First-principles data

[DFT (PBEsol)] B2 ZnY: electron-phonon resistivity at 300 K = 65 uOhm cm; vs measured: resistivity 30 μΩ cm (β' (ordered beta-brass type), single crystal, 298 K, approximate value)
[DFT (PBEsol)] wurtzite ZnTe (space group P63mc), at 6 GPa: directionally averaged hole effective mass (harmonic mean) = 0.253 mₑ; vs measured: ZnTe (zincblende, F-43m) at ambient pressure: hole mass 0.6 m_e
[DFT (r2SCAN)] Co₂Ni₃Zn₅ (space group No. 123): formation energy per atom = -0.1 eV per atom
[optB88-vdW] ordered Ga₀.₅Al₀.₅N (space group No. 123), uniaxial strain ε = -1% along [001]: elastic strain energy = 0.766 meV atom⁻¹, applied uniaxial stress (σ > 0 for tension) = -2.660 GPa
[Boltzmann equation in r²SCAN] ordered NaBr₀.₄Cl₀.₆ (space group No. 166), temperature: 300: κl,avg at T = 300 K (r²SCAN) = 1.98 W m-1 K-1, κ_lat along the lowest-conductivity axis (T = 300 K, BTE, r²SCAN) = 1.56 W m-1 K-1, max-to-min anisotropy ratio of the phonon thermal conductivity at 300 K from r²SCAN BTE calculations = 1.41, average phonon linewidth-to-frequency ratio at 300 K from the Boltzmann transport equation with r2SCAN = 4.5 %, relative coherence contribution to the lattice thermal conductivity at 300 K (BTE, r2SCAN) = 13 %
[DFT (r2SCAN)] rock-salt LaS (space group Fm-3m), -0.8% biaxial strain in the (001) plane: lowest optical phonon frequency at Γ (imaginary shown as negative) = 256.3 cm⁻¹, ρab (phonon-limited, 300 K) = 16.82 uOhm cm, ρph(300 K) along c = 18.02 uOhm cm, electron-phonon coupling constant λ = 0.427, electron MFP at 300 K = 6.839 nm; vs measured: unstrained LaS (Fm-3m): resistivity 25 μΩ cm (295 K); unstrained LaS (cubic, Fm-3m): resistivity 25 μΩ cm
[hybrid DFT (HSE06)] alpha-GeSe (space group Pnma): theoretical minimum vertical gap between the valence and conduction bands = 1.36 eV; vs measured: smallest direct gap 1.21 eV (orthorhombic layered, 300 K, photoreflectance)
[DFT (PBE)] TiTaCo₆ (space group No. 187): theoretical Eg = 0.0 eV
[DFT (r2SCAN)] NaFeS2 (space group P21/c): formation energy per atom = -0.9 eV per atom
[DFT (r2SCAN)] Mg3NbB6 (space group R3m): volume per atom = 11 Å3/atom
[DFT (PBE)] TiNbRu2 (space group Fm-3m): shear modulus = 68 GPa, Young's modulus E = 185 GPa
[MACE-MPA-0 (machine-learned potential)] ordered Mg₁.₅Cd₀.₅PbO₄ (space group No. 166): transverse wave speed cT in a polycrystalline solid = 2.643 km s⁻¹, elastic-constant Debye temperature TD = 374.2 K
[PET-OMAD-S (machine-learned potential)] YGaAl₂N₄ (space group No. 12): lowest optical phonon frequency at Γ (imaginary shown as negative) = 111.4 cm⁻¹
[r²SCAN, from the Fermi surface] ZrZnGe (space group No. 139): ⟨ħω_p⟩ = 4.13 eV
[DFT (PBE)] PdSe (space group No. 194): DOS within ~0.2 eV of EF = 0.515 states/eV per atom, Fermi-surface average of vF = 5.100 10⁵ m/s
[rVV10] β′-CuZn (remark: without LO-TO splitting): highest Γ-point phonon frequency = 193 cm⁻¹